| Compound | Space group | System | Method | Remark | Result | experiment |
|---|---|---|---|---|---|---|
| Mg3P2 | Ia-3 | - | r2SCAN | - | mean atomic volume 21.7 Å^3/atom | volume 21.65 Å³/atom (diffraction) |
| triclinic FeVO₄·H₂O | No. 2 | - | r2SCAN+U | - | electron band mass 17.00 m_e | - |
| tetragonal CoNi₂Ga₃ | No. 123 | under an applied pressure of 4 GPa | PBEsol | - | lowest zone-center optical phonon frequency (negative if imaginary) 114.0 cm^-1 | - |
| triclinic MnTiV₂O₆ | No. 1 | - | HSE06 | - | ε_∞ 5.44; refractive index 2.33; linear birefringence 0.116; sub-gap reflectivity R 0.160; high-frequency polarizability α_∞ 15.0 Å³ per formula unit | - |
| Au(001) on HfO2(101) (tetragonal zirconia structure) | - | - | r2SCAN+rVV10 | this method failed a lab check: a work of adhesion's change between two substrates | work of separation 0.81 J m-2; work of adhesion (limited to the metal's work of cohesion) 0.81 J m-2; contact angle 115 degrees | - |
| Pbca PdSe2(001) on Pm-3m BaSnO3(100) | - | - | r2SCAN+rVV10 | - | work of separation 0.683 J m-2; minimum distance across the interface d_min 2.80 Å; interface dipole -0.512 eV | - |
| triclinic Pb₇Bi₄Te₁₁Se₂ | No. 2 | temperature: 600, bands: hse06, carriers: electrons, doping: 19 | r2SCAN's bands fitted to HSE06's (with spin-orbit coupling) | - | HSE06+SOC band gap of the bands used 0.39 eV | - |
| orthorhombic Hf₄InSn | No. 65 | - | r2SCAN | - | bandwidth of hyperbolic dispersion 0.00 eV; mean interband ε″ (800–2500 nm) 27 | - |
| tetragonal RbLiS | No. 129 | - | r2SCAN shifted to the HSE06 gap | - | ordinary refractive index at 589 nm 1.97; refractive index at 589 nm for light polarized along c 1.98 | - |
| Mg2GaPN4 | Pmn21 | interstitial N, in the growth that favours it most | r2SCAN with HSE06 band edges | - | midgap formation energy 3.57 eV | - |
| amorphous HfSiO₄ | - | holes trapped by the film itself, average over sites | HSE06 | this method missed its lab check; a learned potential made the glass; only 1 of 6 sites gave a value | vertical (Franck–Condon) +1 → +2 transition level above the VBM -0.91 eV; vertical charge transition level below the CBM, charge +1 to +2 6.76 eV | - |
| KCuNpS3 | Cmcm | - | r2SCAN | - | shear modulus 20.5 GPa; Young's modulus 51.9 GPa; ν 0.26; ρ_calc 5.07 g/cm³; bulk modulus −V(∂P/∂V) 32.2 GPa; universal anisotropic index 4.1 | - |